Calculated properties

| formula | symmetry | case | functional | remark | result | measured |
|---|---|---|---|---|---|---|
| SrSb2F10 | Cc | - | r2SCAN+rVV10 | - | stiffness coefficient c11 51.5 GPa; stiffness coefficient c12 11.5 GPa; stiffness coefficient c13 19.4 GPa; stiffness coefficient c22 33.6 GPa; stiffness coefficient c23 8.6 GPa; stiffness coefficient c33 39.5 GPa | - |
| orthorhombic InGaS₃ | Cmc2₁ | - | HSE06+D3 | - | frequency of the highest optical mode at Γ calculated with the HSE06 hybrid functional, neglecting LO–TO splitting 407 1/cm; dS/dΩ of the strongest Raman line with ω > 50 cm⁻¹ (HSE06) 589.3 10⁻⁹ per cm and steradian; area of the most intense Raman band as a percentage of the total spectral area (HSE06) 19 %; HSE06 Raman efficiency summed over all non-longitudinal modes above 50 cm⁻¹ 3181.3 10⁻⁹ per cm and steradian | - |
| Mg2Pd2Au | C2/m | - | DFT (r2SCAN) | - | ħω_p (intraband, unscreened) 6.71 eV; lowest unscreened intraband plasma energy over electric-field directions 6.16 eV; quasi-static Q_LSPR (−ε_1/ε_2) at 633 nm 0.97; opaque-surface solar absorptance α_sol 29 %; T_lum (film thickness 10 nm) 41 %; width of the hyperbolic region 0.00 eV | - |
| monoclinic Sr₃In₂Al₂ | C2/m | - | DFT (r2SCAN) | - | worst-axis ρ_0λ 107 ×10⁻¹⁶ Ω m² | - |
| Dy2O3 | Ia-3 | on the r2SCAN structure | G0W0@HSE06 | 4f levels left out | computed lowest direct bandgap 6.51 eV | band gap 4.9 eV (optical edge) |
| C22H26CdCl2N6O12 | P-1 | - | r2SCAN+rVV10 shifted to the HSE06 gap | - | zero-frequency electronic refractive index 1.83; electronic contribution to the dielectric constant 3.36; RI at 589 nm 1.93; optical anisotropy Δn in the long-wavelength limit 0.556; refractive-index anisotropy at 589 nm 0.737; direct absorption onset at α = 1 μm⁻¹ 3.41 eV | - |
| hexagonal MoNi₃Pt₃ | P6₃/m | - | DFT (r2SCAN) | - | first-neighbor distance r(Ni–Ni) 2.53 Å; shortest Ni–Pt bond length 2.56 Å; shortest Mo–Pt bond length 2.57 Å | - |
| triclinic AgPbAsO₄ | P1̄ | - | DFT (r2SCAN) | - | V/N 15.4 A^3/atom | - |